Reported measurements

By experiment, one obtains for BaZrI6O18 (P-1, Z = 2, 298 K, diffraction) a unit cell volume of 864.9 Å³.
Measurements on CaNi5 (Zn5Ca type, P6/mmm, Z = 1) yield a unit cell volume of 84.16 Å³.
Measurements on ScBIr3 (Pm-3m, Z = 1, diffraction) yield a unit cell volume of 63.95 Å³.
By experiment, one obtains for BaTiS3 (hexagonal room-temperature phase, P63cm, 30 atoms per cell, single crystal, 300 K, synchrotron single-crystal XRD) a unit cell volume of 688.1 Å³.
Measurements on LaB4 (ThB4 type, P4/mbm, Z = 4) yield a unit cell volume of 222.2 Å³.
By experiment, one obtains for CoSbS (ullmannite type, high-pressure modification, P213, Z = 4, 298 K) a unit cell volume of 199.6 Å³.
Measurements on GdS (Fm-3m, 8 atoms per cell) yield a unit cell volume of 172.2 Å³.
By experiment, one obtains for Sr6BP5O20 (tetragonal, I-4c2, 128 atoms per cell, powder) a unit cell volume of 1820 Å³.
By experiment, one obtains for LiClO4(H2O)3 (P63mc, 30 atoms per cell, X-ray and neutron diffraction) a unit cell volume of 281.5 Å³.
Measurements on K2CuP2O7 (P-421m, 24 atoms per cell, 100 K, diffraction) yield a unit cell volume of 354.3 Å³.
By experiment, one obtains for Ti2Cd (I4/mmm, Z = 2, diffraction) a unit cell volume of 110.2 Å³.
By experiment, one obtains for Co3Sn2S2 (shandite, R-3m, hexagonal axes, Z = 3, hexagonal setting, powder XRD) a unit cell volume of 329 Å³.
By experiment, one obtains for CdS (Fm-3m, Z = 4, powder) a unit cell volume of 163.1 Å³.
Measurements on Mn4C (Pm-3m, Z = 1, X-ray powder diffraction) yield a unit cell volume of 58.08 Å³.
By experiment, one obtains for Cu2ZnSnS4 (I-4, 16 atoms per cell, powder XRD) a unit cell volume of 320.1 Å³.
By experiment, one obtains for Cd2GaAgSe4 (Pmn21, Z = 2, powder X-ray diffraction) a unit cell volume of 413.8 Å³.